Computed values

## rock-salt RbCl
LDA results
mean linear thermal expansion coefficient at 300 K: 28.05 10⁻⁶/K
mean Grüneisen parameter at 300 K: 1.482
heat capacity at constant pressure at 300 K: 50.60 J/(mol K)
entropy at 298.15 K: 90.26 J/(mol K)
experimental value: linear thermal expansion coefficient = 36.1 10⁻⁶/K (300 K), Grüneisen parameter = 1.439 (rock salt, 298 K), heat capacity = 52.41 J/(mol K) (298 K), standard entropy = 95.9 J/(mol K) (298.15 K, evaluated compilation)

## CsCl-type CsBr (No. 221)
PBEsol results
mean linear thermal expansion coefficient at 300 K: 49.69 10⁻⁶/K
mean Grüneisen parameter at 300 K: 2.205
heat capacity at constant pressure at 300 K: 54.40 J/(mol K)
entropy at 298.15 K: 114.20 J/(mol K)
experimental value: linear thermal expansion coefficient = 48 10⁻⁶/K (cubic, single crystal), Grüneisen parameter = 1.98, heat capacity = 51.8 J/(mol K) (CsCl structure, 300 K), standard entropy = 113.1 J/(mol K) (298.15 K, evaluated compilation)

## shandite (Pb2Ni3S2)
PBEsol results
remark: doubtful: differences from other cells or methods may come from unequal k-meshes, smearings or other settings
mean linear thermal expansion coefficient at 300 K: 16.79 10⁻⁶/K
thermal expansion coefficient across the c axis at 300 K: 12.69 10⁻⁶/K
thermal expansion coefficient along the c axis at 300 K: 25.00 10⁻⁶/K
mean Grüneisen parameter at 300 K: 1.654
heat capacity at constant pressure at 300 K: 166.25 J/(mol K)
entropy at 298.15 K: 256.20 J/(mol K)

## ZnTe (No. 160)
PBEsol results
mean linear thermal expansion coefficient at 300 K: 7.777 10⁻⁶/K
mean Grüneisen parameter at 300 K: 0.827
heat capacity at constant pressure at 300 K: 48.34 J/(mol K)
entropy at 298.15 K: 81.98 J/(mol K)
experimental value: ZnTe (cubic, F-43m): linear thermal expansion coefficient = 8.19 10⁻⁶/K (283 K), heat capacity = 51 J/(mol K) (300 K); ZnTe (zincblende, F-43m): Grüneisen parameter = 0.07 (low-temperature limit, from thermal expansion), standard entropy = 77.8 J/(mol K) (298 K)

## Li (Im-3m)
PET-OMAD-S (machine-learned potential) results
mean linear thermal expansion coefficient at 300 K: 39.07 10⁻⁶/K
mean Grüneisen parameter at 300 K: 0.833
heat capacity at constant pressure at 300 K: 23.41 J/(mol K)
entropy at 298.15 K: 28.14 J/(mol K)
experimental value: linear thermal expansion coefficient = 46 10⁻⁶/K (293 K, recommended value), Grüneisen parameter = 0.81, heat capacity = 24.8 J/(mol K) (bcc, 298 K), standard entropy = 29.12 J/(mol K) (298.15 K)

## cubic diamond (C), at p = 8 GPa
PET-OMAD-S (machine-learned potential) results
mean linear thermal expansion coefficient at 300 K: 1.264 10⁻⁶/K
mean Grüneisen parameter at 300 K: 0.909
heat capacity at constant pressure at 300 K: 6.315 J/(mol K)
entropy at 298.15 K: 2.417 J/(mol K)
experimental value: C (diamond, Fd-3m) at ambient pressure: linear thermal expansion coefficient = 1 10⁻⁶/K (300 K, type IIa), Grüneisen parameter = 1.1 (293 K, from expansion), heat capacity = 6.03 J/(mol K) (293 K, CVD diamond), standard entropy = 2.377 J/(mol K) (298 K)

## rock-salt BaS (Fm-3m)
PET-OMAD-S (machine-learned potential) results
mean linear thermal expansion coefficient at 300 K: 12.92 10⁻⁶/K
mean Grüneisen parameter at 300 K: 1.364
heat capacity at constant pressure at 300 K: 48.92 J/(mol K)
entropy at 298.15 K: 80.76 J/(mol K)
experimental value: linear thermal expansion coefficient = 12 10⁻⁶/K (cubic, 298 to 1273 K), heat capacity = 49.38 J/(mol K) (295 K, low-temperature calorimetry), standard entropy = 18.7 cal/(mol K) (298.15 K, low-temperature calorimetry)

## NaCl-type NaBr, at p = 6 GPa
PBE results
mean linear thermal expansion coefficient at 300 K: 18.35 10⁻⁶/K
mean Grüneisen parameter at 300 K: 1.410
heat capacity at constant pressure at 300 K: 48.76 J/(mol K)
entropy at 298.15 K: 74.46 J/(mol K)
experimental value: NaBr (B1, Fm-3m) at ambient pressure: standard entropy = 86.82 J/(mol K) (298 K); NaBr (Fm-3m) at ambient pressure: linear thermal expansion coefficient = 41.8 10⁻⁶/K (300 K), Grüneisen parameter = 1.72, heat capacity = 51.38 J/(mol K) (298 K)

## marcasite-type FeSe2
PET-OMAD-S (machine-learned potential) results
mean linear thermal expansion coefficient at 300 K: 9.075 10⁻⁶/K
mean Grüneisen parameter at 300 K: 1.447
heat capacity at constant pressure at 300 K: 69.03 J/(mol K)
entropy at 298.15 K: 79.83 J/(mol K)
experimental value: heat capacity = 72.9 J/(mol K) (298 K), standard entropy = 86.8 J/(mol K) (298 K)

## D022 Al3Ta
PET-OMAD-S (machine-learned potential) results
mean linear thermal expansion coefficient at 300 K: 13.31 10⁻⁶/K
mean Grüneisen parameter at 300 K: 2.111
heat capacity at constant pressure at 300 K: 90.80 J/(mol K)
entropy at 298.15 K: 100.40 J/(mol K)
experimental value: linear thermal expansion coefficient = 11.7 10⁻⁶/K

## B1 HfC
PET-OMAD-S (machine-learned potential) results
mean linear thermal expansion coefficient at 300 K: 6.648 10⁻⁶/K
mean Grüneisen parameter at 300 K: 1.744
heat capacity at constant pressure at 300 K: 38.72 J/(mol K)
entropy at 298.15 K: 41.56 J/(mol K)
experimental value: linear thermal expansion coefficient = 6.59 10⁻⁶/K (polycrystal, 298 to 885 K, interferometric dilatometry), heat capacity = 36.2 J/(mol K) (ceramic), standard entropy = 40.1 J/(mol K) (298 K)

## K8Se3S (Pm-3m)
PBEsol results
mean linear thermal expansion coefficient at 300 K: 26.22 10⁻⁶/K
mean Grüneisen parameter at 300 K: 1.291
heat capacity at constant pressure at 300 K: 300.8 J/(mol K)
entropy at 298.15 K: 514.1 J/(mol K)
mean electronic relative permittivity: 3.315
long-wavelength refractive index (mean over directions): 1.821

## CdHg3S4 (P-43m)
PBEsol results
mean linear thermal expansion coefficient at 300 K: 2.972 10⁻⁶/K
mean Grüneisen parameter at 300 K: 0.352
heat capacity at constant pressure at 300 K: 187.28 J/(mol K)
entropy at 298.15 K: 334.64 J/(mol K)

## Pd, at p = 6 GPa
PBEsol results
mean linear thermal expansion coefficient at 300 K: 8.886 10⁻⁶/K
mean Grüneisen parameter at 300 K: 2.150
heat capacity at constant pressure at 300 K: 25.33 J/(mol K)
entropy at 298.15 K: 34.59 J/(mol K)
experimental value: Pd (Fm-3m) at ambient pressure: linear thermal expansion coefficient = 11.7 10⁻⁶/K (99.5% pure), Grüneisen parameter = 2.23 (derived from expansion, compressibility and heat capacity), heat capacity = 26 J/(mol K) (298.15 K, evaluated compilation); Pd (fcc, Fm-3m) at ambient pressure: standard entropy = 9.06 cal/(mol K)

## hexagonal NbB2
PET-OMAD-S (machine-learned potential) results
mean linear thermal expansion coefficient at 300 K: 8.381 10⁻⁶/K
mean Grüneisen parameter at 300 K: 2.077
heat capacity at constant pressure at 300 K: 50.73 J/(mol K)
entropy at 298.15 K: 40.71 J/(mol K)
experimental value: linear thermal expansion coefficient = 8 10⁻⁶/K (300 to 1300 K), heat capacity = 48 J/(mol K) (hexagonal), standard entropy = 37.7 J/(mol K) (298 K)

## hafnon (HfSiO4)
PBEsol results
mean linear thermal expansion coefficient at 300 K: 2.757 10⁻⁶/K
mean Grüneisen parameter at 300 K: 0.739
heat capacity at constant pressure at 300 K: 101.04 J/(mol K)
entropy at 298.15 K: 91.20 J/(mol K)
experimental value: linear thermal expansion coefficient = 3.6 10⁻⁶/K (298 to 1573 K, XRD)

## wurtzite BN
PET-OMAD-S (machine-learned potential) results
mean linear thermal expansion coefficient at 300 K: 1.825 10⁻⁶/K
mean Grüneisen parameter at 300 K: 0.834
heat capacity at constant pressure at 300 K: 17.028 J/(mol K)
entropy at 298.15 K: 7.310 J/(mol K)
experimental value: linear thermal expansion coefficient = 2.7 10⁻⁶/K (wurtzite (w-BN)), heat capacity = 16.45 J/(mol K) (w-BN, wurtzite, 298.15 K, adiabatic calorimetry); BN (hexagonal, P63/mmc): standard entropy = 14.8 J/(mol K) (298 K)

## rock-salt KF
PBEsol results
mean linear thermal expansion coefficient at 300 K: 32.60 10⁻⁶/K
mean Grüneisen parameter at 300 K: 1.587
heat capacity at constant pressure at 300 K: 49.40 J/(mol K)
entropy at 298.15 K: 66.48 J/(mol K)
experimental value: linear thermal expansion coefficient = 34.8 10⁻⁶/K (300 K), Grüneisen parameter = 1.45 (298.15 K, thermodynamic), heat capacity = 49.04 J/(mol K) (298 K), standard entropy = 66.55 J/(mol K) (298 K)

## zinc-blende BeSe (No. 216), at p = 12 GPa
PET-OMAD-S (machine-learned potential) results
mean linear thermal expansion coefficient at 300 K: 3.820 10⁻⁶/K
mean Grüneisen parameter at 300 K: 0.693
heat capacity at constant pressure at 300 K: 36.76 J/(mol K)
entropy at 298.15 K: 40.18 J/(mol K)

## IrPd3 (Pm-3m)
PET-OMAD-S (machine-learned potential) results
mean linear thermal expansion coefficient at 300 K: 10.26 10⁻⁶/K
mean Grüneisen parameter at 300 K: 2.527
heat capacity at constant pressure at 300 K: 97.24 J/(mol K)
entropy at 298.15 K: 137.32 J/(mol K)

## CuZn (No. 166)
PBEsol results
mean linear thermal expansion coefficient at 300 K: 19.00 10⁻⁶/K
mean Grüneisen parameter at 300 K: 2.414
heat capacity at constant pressure at 300 K: 49.88 J/(mol K)
entropy at 298.15 K: 73.96 J/(mol K)
experimental value: CuZn (Pm-3m): heat capacity = 49.2 J/(mol K) (298 K)

## La3Ca (No. 221)
PBEsol results
mean linear thermal expansion coefficient at 300 K: 9.847 10⁻⁶/K
mean Grüneisen parameter at 300 K: 0.646
heat capacity at constant pressure at 300 K: 103.04 J/(mol K)
entropy at 298.15 K: 210.96 J/(mol K)

## BaCaS2 (P4/mmm)
PET-OMAD-S (machine-learned potential) results
mean linear thermal expansion coefficient at 300 K: 21.36 10⁻⁶/K
mean Grüneisen parameter at 300 K: 2.306
heat capacity at constant pressure at 300 K: 99.44 J/(mol K)
entropy at 298.15 K: 151.40 J/(mol K)

## B2 IrAl (Pm-3m)
PBE results
mean linear thermal expansion coefficient at 300 K: 8.430 10⁻⁶/K
mean Grüneisen parameter at 300 K: 2.124
heat capacity at constant pressure at 300 K: 46.00 J/(mol K)
entropy at 298.15 K: 56.78 J/(mol K)